Simulation summary

When BaYCuS3 in Cmcm, orthorhombic is calculated with r2SCAN, the dω_max/dP is 7.8 cm-1/GPa, the mode gamma of the highest-energy phonon is 1.42, the min. Grüneisen γ (modes ≥ 50 cm-1) is 0.72 and the bulk modulus (K) is 58 GPa.
We ran r2SCAN on LaCoC2 in Cc and found that its dω_max/dP is 3.2 cm-1/GPa, its mode gamma of the highest-energy phonon is 0.37, its min. Grüneisen γ (modes ≥ 50 cm-1) is 0.37 and its bulk modulus (K) is 156 GPa.
We ran r2SCAN on Ho2Ti2O7 in Fd-3m and found that its dω_max/dP is 4.7 cm-1/GPa, its mode gamma of the highest-energy phonon is 1.24, its min. Grüneisen γ (modes ≥ 50 cm-1) is -0.02 and its bulk modulus (K) is 210 GPa. Experiment gives it a bulk modulus of 213 GPa (high-pressure X-ray diffraction).
When hexagonal gallium phosphide is calculated with r2SCAN, the dω_max/dP is 5.4 cm-1/GPa, the mode gamma of the highest-energy phonon is 1.26, the min. Grüneisen γ (modes ≥ 50 cm-1) is -1.0 and the bulk modulus (K) is 87 GPa. When GaP (zincblende, F-43m) is measured, the bulk modulus is 88.2 GPa (ultrasonic).